Computed values

PBEsol gives Ir3Si in I4/mcm, No. 140 a cell length a of 5.221 Å, a c-axis lattice parameter of 7.973 Å, a ρ of 18.48 g/cm3 and a mean distance to the closest neighbouring atom of 2.466 Å. When it is measured, a = 5.222, c = 7.934 Å (SeTl type) and the density is 18.511 g/cm³ (X-ray).
B3LYP predicts that Na2In2GeS6 in Cc, No. 9 has a cell length a of 12.431 Å, a cell length b of 8.055 Å, a c-axis lattice parameter of 12.664 Å and a unit-cell angle β of 108.59 °. Experiment gives it a = 12.165, b = 7.821, c = 12.236 Å (single crystal, 293 K, single-crystal X-ray diffraction, on the paper's own axes).
r²SCAN+D4 predicts that Ti3AlC2 MAX phase has a cell length a of 3.062 Å and a c-axis lattice parameter of 18.582 Å. As measured, it has a = 3.075, c = 18.578 Å (312 MAX phase).
HSE06 predicts that CrC6O6 in Pnma, No. 62 has a cell length a of 12.594 Å, a cell length b of 11.667 Å and a c-axis lattice parameter of 6.734 Å. Experimentally, CrC6O6 (Pnma) has a = 11.769, b = 11.092, c = 6.332 Å (diffraction, on the paper's own axes).
r2SCAN gives Ca6SnO8 in Fm-3m, No. 225 (under 4.5 GPa) a cell length a of 9.428 Å, a ρ of 3.861 g/cm3, a mean distance to the closest neighbouring atom of 2.236 Å, a d_min(O–first shell) of 2.097 Å, a maximum first-shell bond length around oxygen of 2.357 Å and a relative change in volume ΔV/V0 of -3.743 %.
r2SCAN gives Au_Cu in Y2Rh3Cu in R-3m, No. 166 (Au doping level: 12.5%) a cell length a of 5.402 Å, a c-axis lattice parameter of 12.35 Å, an avg. dopant–NN distance (6 neighbors) of 2.659 Å and a relative variation of the volume per atom of 0.812 %.
r2SCAN gives Nb_Ta in trirutile Ta2VO6 (site fraction 1/8) (remark: not the ground state) a cell length a of 4.772 Å, a c-axis lattice parameter of 9.099 Å, an avg. dopant–NN distance (6 neighbors) of 2.007 Å and a relative variation of the volume per atom of -0.125 %.
r2SCAN predicts that TaTiIr10 in Pmmm, No. 47 (+2% isotropic strain within the (001) plane) has a cell length a of 3.947 Å, a cell length b of 3.953 Å, a c-axis lattice parameter of 11.44 Å, a ρ of 20.01 g/cm3, a mean distance to the closest neighbouring atom of 2.718 Å and a d_min(Ti–first shell) of 2.699 Å.
r2SCAN gives Sr5Ge2Si in I4/mcm a cell length a of 8.150 Å and a c-axis lattice parameter of 15.76 Å.
HSE06 gives Na2CN2 in C2/m a cell length a of 5.014 Å, a cell length b of 4.984 Å, a c-axis lattice parameter of 5.610 Å, a ρ of 2.182 g/cm3, a mean distance to the closest neighbouring atom of 1.699 Å and a ∠(a, c) of the conventional cell of 111.0 °.
r2SCAN gives C11b Cr2Al in I4/mmm a cell length a of 2.929 Å and a c-axis lattice parameter of 8.635 Å. When it is measured, a = 3.005, c = 8.648 Å (C11b).
r2SCAN predicts that LaYAgZn in P4mm, No. 99 has a cell length a of 3.666 Å, a c-axis lattice parameter of 7.448 Å, a ρ of 6.653 g/cm3, a mean distance to the closest neighbouring atom of 3.122 Å and a closest atom–atom distance of 3.066 Å.